At the DFT (PBEsol) level, In$_2$Te$_3$ (diindium tritelluride) [R$\bar{3}$c] shows an atomic volume of 32.0 Å³/atom. Measurements on In2Te3 (F-43m) find a volume of 35.18 Å³/atom (diffraction). At the DFT (r2SCAN) level, Zr$_3$Tc$_3$SiP$_2$ [P$\bar{6}$2m] shows an atomic volume of 15.6 Å³/atom. At the DFT (r2SCAN) level, MnBeSe2 [P-4m2] (spins parallel) shows an atomic volume of 21.1 Å³/atom. At the DFT (PBEsol) level, rhombohedral BeHgZn2S4 [R3m, rhombohedral] shows an atomic volume of 19.3 Å³/atom. At the DFT (PBEsol) level, LiVSi$_2$O$_6$ [C2/c] shows an atomic volume of 10.3 Å³/atom. In experiments on it, the volume is 10.33 Å³/atom (293 K, diffraction). At the rMS-RPBEl level, WAlO$_4$ [Cmmm] (uniaxially strained by -4.5% along [001]) shows an atomic volume of 9.9 Å³/atom. Measurements on unstrained WAlO4 (C2/m) find a volume of 9.78 Å³/atom (diffraction). At the DFT (r2SCAN) level, Rh2ZnIn [P4/mmm] shows an atomic volume of 14.8 Å³/atom. According to DFT (r2SCAN), ScMgRuCu [F$\bar{4}$3m] has an atomic volume of 15.7 Å³/atom. According to HSE06+D3, BeTe [F-43m] has an atomic volume of 21.3 Å³/atom. According to DFT (r2SCAN), TiPd2 [Immm] has an atomic volume of 15.2 Å³/atom. At the r2SCAN+U+rVV10 level, CdFe2I6Cl2 [P-3] shows an atomic volume of 39.1 Å³/atom. At the DFT (r2SCAN) level, Ca$_2$YZn [P4mm] shows an atomic volume of 31.7 Å³/atom. According to DFT (PBEsol), C16 Zr2Ni [I4/mcm] has an atomic volume of 17.7 Å³/atom. Experiment gives it a volume of 18.32 Å³/atom (diffraction). According to CHGNet 0.3.0+D3(BJ) (machine-learned potential), Na$_2$AuCoO$_4$ [Cm] (under biaxial strain of +1.5% in the (100) plane) (remark: doubtful: it relaxed to a cell whose proportions differ from the given one's by over 8%) has an atomic volume of 13.7 Å³/atom. According to PET-OMat-S (machine-learned potential), IrRu3 [Cmmm] has an atomic volume of 14.0 Å³/atom. At the DFT (PBEsol) level, Cs$_2$MoI$_6$ [P$\bar{3}$m1] shows an atomic volume of 40.0 Å³/atom. At the r2SCAN+U level, AgCu3O2 [Cmce] shows an atomic volume of 14.2 Å³/atom. According to DFT (r2SCAN), Pt5Hg2AlSi7 [R3m] has an atomic volume of 17.2 Å³/atom. At the r2SCAN+rVV10 level, La$_4$IrS$_3$ [Cmmm] shows an atomic volume of 26.0 Å³/atom. At the DFT (r2SCAN) level, WMn2B4 [Immm] shows an atomic volume of 8.5 Å³/atom. At the r2SCAN+D3(BJ) level, C$_{12}$H$_{24}$N$_2$S$_2$ [P$\bar{1}$] shows an atomic volume of 8.7 Å³/atom. According to DFT (PBEsol), Mg$_2$MoO$_5$ [Cmcm] (at a pressure of 10 GPa) has an atomic volume of 11.1 Å³/atom. According to DFT (PBEsol), MgZnO$_2$ [P3m1] (superlattice with a 1 + 1 repeat) has an atomic volume of 11.8 Å³/atom. According to rVV10, β-gallium(II) selenide [P6$_3$/mmc] (uniaxially strained by +1.5% along [1$\bar{1}$00]) has an atomic volume of 26.0 Å³/atom. When unstrained GaSe (P63/mmc) is measured, the volume is 24.13 Å³/atom (diffraction). At the PET-MAD-S 1.6 (machine-learned potential) level, HfIrGa$_5$ [P4/mmm] shows an atomic volume of 16.9 Å³/atom. At the HSEsol level, Ti$_2$VO$_4$ [Fdd2] shows an atomic volume of 10.1 Å³/atom. At the DFT (r2SCAN) level, Ba3Ga2O6 [C2/c] shows an atomic volume of 16.8 Å³/atom. At the DFT (r2SCAN) level, SrVAsO6 [P-31c] shows an atomic volume of 12.7 Å³/atom. According to r2SCAN+rVV10, NpIClF [R3m] has an atomic volume of 26.6 Å³/atom. At the rVV10 level, AuSI [P-1] (remark: doubtful: it relaxed to a cell whose proportions differ from the given one's by over 8%) shows an atomic volume of 29.1 Å³/atom. According to PET-MAD-S 1.6 (machine-learned potential), CsZnSb [P$\bar{6}$m2] has an atomic volume of 36.3 Å³/atom. At the N12-SX level, Be$_4$S$_3$O [P$\bar{4}$3m] shows an atomic volume of 12.1 Å³/atom.